Calculated properties

* MgFe2P2 [I4/mmm]: DFT-HSE06 calculated band gap 0.00 eV
* Sc2MnCuGa4 [Amm2]: DFT-r2SCAN calculated band gap 0.00 eV
* N (nitrogen) [R-3c]: MGGAC calculated band gap 8.21 eV; vs lab value: N2 (Pa-3): optical gap 8.5 eV (film, 6 K, VUV absorption)
* CsHgInI6 [P312]: DFT-HSE06 calculated band gap 2.56 eV
* Y2Rh3Sb [P63/mmc]: DFT-HSE06 calculated band gap 0.00 eV
* BeAg2IBr3 [Cm]: DFT-PBEsol calculated band gap 2.34 eV
* Ta4C5 [I4/m], on the lattice of Ta4N5: SOGGA calculated band gap 0.00 eV
* hexagonal barium titanate [P63/mmc]: r2SCANh calculated band gap 3.09 eV; vs lab value: BaTiO3 (perovskite, P4mm): band gap 3.3 eV (approximate)
* AgCNS [C2/c], -1.5% biaxial strain in the (100) plane, other dimensions held: DFT-r2SCAN calculated band gap 2.63 eV; vs lab value: AgCNS (C2/c): band gap 3.4 eV (powder, nanostructure, diffuse reflectance)
* Hf3C2N [I4/mmm]: SCAN calculated band gap 0.00 eV
* BePb3S4 [I-42m]: DFT-HSE06 calculated band gap 0.85 eV
* Y4Te3SeS3 [C2]: DFT-r2SCAN calculated band gap 1.72 eV
* hexagonal indium nitride, +3.6% shear strain between [1-100] and [11-20]: DFT-HSE06 calculated band gap 0.61 eV; vs lab value: unstrained InN (P63mc): band gap 0.7 eV (photoluminescence)
* RuCuO4, slab model of the (010) surface, about 9 Å thick ({100} on the underlying tetragonal axes), with N for the outermost O: DFT-HSE06 calculated band gap 0.00 eV
* Dy2Au2Sn [P42/mnm]: DFT-HSE06 (remark: 4f levels left out) calculated band gap 0.00 eV
* Nb3VS8 [P-6m2]: rVV10 calculated band gap 0.00 eV
* AgNiF3 [R-3]: DFT-HSE06 calculated band gap 3.50 eV
* In6Ga [Pbcm]: DFT-r2SCAN calculated band gap 0.00 eV
* Ti3IrNi3Si5 [R3m]: optB88-vdW calculated band gap 0.00 eV
* Ca2CrVO7 [Cm]: DFT-HSE06 calculated band gap 2.27 eV
* NbSe2Cl2 [P-1], sheet, 1 layer: HSE06+D3 calculated band gap 2.17 eV
* MnGa2 [P4/mmm]: r2SCAN+rVV10 calculated band gap 0.00 eV
* ZnGa2GeN4 [I-42m]: G0W0 with spin-orbit coupling calculated band gap 3.19 eV; vs lab value: ZnGa2GeN4 (alloy, P63mc): band gap 3.02 eV
* Sr2SnS4 [P21/c]: DFT-HSE06 calculated band gap 2.92 eV
* AuRhTe2 [R-3m]: DFT-HSE06 calculated band gap 0.00 eV
* Cu2HgPbSeTe3 [Cm]: rev-vdW-DF2 calculated band gap 0.00 eV
* K2NiF4-type Rb2ZnF4 [I4/mmm]: DFT-PBEsol calculated band gap 4.37 eV
* Na2LiSbS4 [I-4], I-4 order with 100% unlike pairs: DFT-HSE06 calculated band gap 3.29 eV
* Mn7C [P-1]: DFT-r2SCAN calculated band gap 0.00 eV
* Cs2RbRhO6 [Fm-3m], +1% biaxial strain in the (001) plane: r2SCAN-L calculated band gap 0.00 eV
* ordered Sn0.5Si0.375Ge0.125 [P3m1], -0.75% biaxial strain in the (0001) plane: DFT-PBEsol (remark: doubtful: the gap is so narrow that the bands may be crossed or inverted) calculated band gap 0.14 eV
* Si3B3P3H16 [I212121]: DD-r2SCANH calculated band gap 8.86 eV